Within GW (G0W0 from r2SCAN), monoclinic Sc<sub>4</sub>SeS<sub>5</sub> [No. 12] is found to have a theoretical E<sub>g</sub> of 1.5 eV. monoclinic MoV<sub>2</sub>Te<sub>6</sub> [No. 12] was studied in DFT-r2SCAN, where its average vanadium spin moment with its induced spin polarisation included equals 1.19 μ_B and its average molybdenum spin moment with its induced spin polarisation included equals 1.33 μ_B. the monoclinic Sn<sub>2</sub>Au<sub>3</sub>Ge<sub>2</sub>(001) surface [No. 12] (film thickness 12.5 Å) was studied in DFT-HSE06 (remark: doubtful: it includes the strain energy of another functional's geometry), where its surface energy γ equals 0.8 J m-2. HfTiO4 [Pm] was studied in DFT-PBEsol (remark: doubtful), where its electron band mass equals 2.09 m_e. triclinic C<sub>10</sub>H<sub>4</sub>F<sub>4</sub>O<sub>2</sub> [No. 2] was studied in r2SCAN+rVV10, where its density of states effective mass for electrons equals 1.9 m_e, its N<sub>C</sub> (300 K) equals 6.3e+19 cm^-3, its CB1–CB2 separation equals 0.26 eV, its valence-band hole effective mass equals 33 m_e, its m<sub>dh</sub>* equals 9.5 m_e and its effective density of states at the valence band edge at 300 K equals 7.3e+20 cm^-3. Within r2SCAN+rVV10, a neutral Ge vacancy in Tl2BeGeTe4 [I-42m] is found to have a vacancy-induced Δμ<sub>tot</sub> of 0.00 μ_B. Within DFT-r2SCAN, tetragonal Rh<sub>4</sub>ZrSr<sub>2</sub>Sb<sub>3</sub> [No. 115] is found to have a volume-normalized absorption cross section of a small nanosphere in water (400–700 nm) of 16 μm²/μm³ and a volume-normalized absorption cross section of a small nanosphere in water (700–1350 nm) of 7.4 μm²/μm³. Within phonons at Γ and the response to a field (r2SCAN), monoclinic NbTaO<sub>4</sub> [No. 12] is found to have a zero-frequency dielectric constant ε(0) given to AMSET of 15.3 and an effective energy of the polar optical phonons of 68 meV. Within HSE06 + SOC, positive charge carriers (holes) in rhombohedral TaCuF<sub>6</sub> [No. 148] (remark: The holes are so heavy that they may hop rather than move in bands, which the calculation assumes) is found to have an absolute Seebeck coefficient S(T = 300 K) at doping level N = 1e+18 cm⁻³ of 865 uV/K, an absolute Seebeck coefficient S(T = 300 K) at doping level N = 1e+19 cm⁻³ of 666 uV/K, an absolute Seebeck coefficient S(T = 300 K) at doping level N = 1e+20 cm⁻³ of 468 uV/K and an absolute Seebeck coefficient S(T = 300 K) at doping level N = 1e+21 cm⁻³ of 269 uV/K. Neutral Ga<sub>Ca</sub> in tetragonal Ga<sub>4</sub>NiRh<sub>3</sub>Ca<sub>2</sub> [No. 115] (30-atom host supercell, chemical potentials taken from the elemental phases) was studied in DFT-r2SCAN, where its E<sub>f</sub> equals 2.2 eV. Within r2SCAN + SOC, kagome Fe3Sn2 [R-3m] is found to have a MAE per unit volume of -0.69 MJ/m³, an E<sub>MAE</sub> of -0.12 meV per magnetic atom and a spin-only saturation magnetization μ₀M_s of 1.04 T. Experiment gives it a net moment of 1.26 μB/atom (roughly, at 5 K, by magnetometry, on a single crystal). Within DFT-PBEsol, tetragonal Zn<sub>5</sub>MgBaP<sub>2</sub> [No. 123] is found to have an E<sub>form</sub> of -0.3 eV/atom. Within DFT-r2SCAN, a randomly substituted solid solution of Y<sub>0.5</sub>La<sub>0.5</sub>B<sub>6</sub> [No. 221] is found to have a mixing enthalpy of 1.5 meV atom⁻¹, a ΔH<sub>mix</sub>/[x(1 − x)] of 0.043 eV per shared site, a crystal density of 4.24 g/cm³ and a relative volume deviation from Vegard's law of 0.0 %. Within DFT-r2SCAN, TiPdAu2 [Pmmn] is found to have an elastic stiffness C11 of 276 GPa, an elastic stiffness C12 of 117 GPa, an elastic stiffness C13 of 116 GPa, an elastic stiffness C22 of 297 GPa, an elastic stiffness C23 of 127 GPa and an elastic stiffness C33 of 271 GPa. Within DFT-HSE06, NaS [R3m] is found to have a crystal density of 2.008 g/cm³, a ⟨d<sub>NN</sub>⟩ of 2.488 angstrom, an a of 4.440 angstrom, a cell parameter along the c axis of 16.00 angstrom and an avg. 1NN shell distance (S site) of 2.140 angstrom. As measured, NaS (α, Na2O2 type, P-62m) has a density of 2.01 g/cm³. Within DFT-r2SCAN, orthorhombic SnRhMg<sub>3</sub> [No. 63] is found to have a density of states at the Fermi energy including spin-orbit interaction of 0.40 per eV per atom. cubic PdRb<sub>2</sub>H<sub>6</sub> [No. 225] was studied in LDA+SOC, where its theoretical E<sub>g</sub> equals 3.2 eV. Within r2SCAN+rVV10, monolayer MoSSe (Se side down) on In(101) is found to have an unrelaxed W<sub>sep</sub> of 0.434 J m-2, an interface distance d of 3.23 angstrom, a WF of the contact of 3.88 eV and a change in vacuum level upon adsorption of the 2D material of 1.04 eV. Within DFT-r2SCAN, orthorhombic PdSrBaF<sub>6</sub> [No. 41] is found to have an elastic stiffness C11 of 83.7 GPa, an elastic stiffness C12 of 52.2 GPa, an elastic stiffness C13 of 52.5 GPa, an elastic stiffness C22 of 83.4 GPa, an elastic stiffness C23 of 52.7 GPa and an elastic stiffness C33 of 113 GPa. monoclinic RhLi<sub>3</sub>O<sub>4</sub> [No. 12] was studied in r2SCAN shifted to the HSE06 gap, where its static index of refraction (electronic only) equals 2.58, its high-frequency dielectric constant ε<sub>∞</sub> equals 6.66, its n at 589 nm equals 3.23, its Δn (long-wavelength limit) equals 0.720, its Δn(589 nm) equals 1.322 and its direct-transition absorption onset at α = 1 × 10⁴ cm⁻¹ equals 2.13 eV. Within DFT-r2SCAN, hexagonal Pt<sub>3</sub>Co<sub>13</sub> [No. 187] is found to have a phonon cutoff frequency of 273 1/cm, an arithmetic mean of the phonon frequencies of 175 1/cm, a Debye temperature from the mean phonon frequency of 335 K, a widest phononic band gap of 0 1/cm, a ZPE of 32.5 meV atom⁻¹ and a constant-volume specific heat (Cv, 298 K) of 0.277 J/(g K). the orthorhombic BiCuS<sub>2</sub>(100) surface [No. 43] (film thickness 3.8 Å) was studied in DFT-HSE06, where its surface electron affinity equals 2.7 eV. Neutral V<sub>Rh</sub> in monoclinic Ni<sub>3</sub>RhGe<sub>4</sub> [No. 6] (32-atom host supercell, chemical potentials taken from the elemental phases) was studied in DFT-HSE06 (remark: doubtful: it includes the strain energy of another functional's geometry), where its E<sub>f</sub> equals 2.3 eV. BeTl2SiTe4 [I-42m] was studied in DFT-PBEsol, where its lowest zone-center optical phonon frequency (negative if imaginary) equals 22.17 1/cm. monoclinic SnCuPt<sub>3</sub> [No. 15] was studied in DFT-r2SCAN, where its D(E<sub>F</sub>) equals 0.39 per eV per atom. Within r2SCAN+rVV10, monoclinic Ba<sub>4</sub>SbTe<sub>2</sub>I [No. 10] is found to have a b-axis hole mass m<sub>h</sub>,b of 0.26 m_e, a m*<sub>h</sub> (2° off [101]) of 0.87 m_e and a m*<sub>h</sub> (2° off [10−1]) of 3.2 m_e. triclinic V<sub>5</sub>MnMgO<sub>12</sub> [No. 1] was studied in r2SCAN+U, where its J<sub>s</sub> equals 0.50 T. Within DFT-r2SCAN, tetragonal RuMoNb<sub>2</sub> [No. 123] is found to have a ρλ along the worst axis of 17.4 ×10⁻¹⁶ Ω m². Within DFT-r2SCAN, Cu10Sn3 [P63/m] is found to have a G-modulus of 49 GPa and a tensile modulus of 131 GPa. tetragonal Ti<sub>2</sub>Eu<sub>2</sub>SrO<sub>7</sub> [No. 139] was studied in DFT-r2SCAN, where its average net Bader charge per Sr atom equals 1.63 e, its average net Bader charge per Eu atom equals 1.68 e, its average net Bader charge per Ti atom equals 2.26 e and its average net Bader charge per O atom equals -1.36 e. Within DFT-r2SCAN, orthorhombic RhNi<sub>6</sub>Fe<sub>5</sub> [No. 65] is found to have a net spin moment of 1.7 μB/atom. orthorhombic PtSc<sub>3</sub>N [No. 62] was studied in DFT-r2SCAN, where its theoretical E<sub>g</sub> equals 0.0 eV.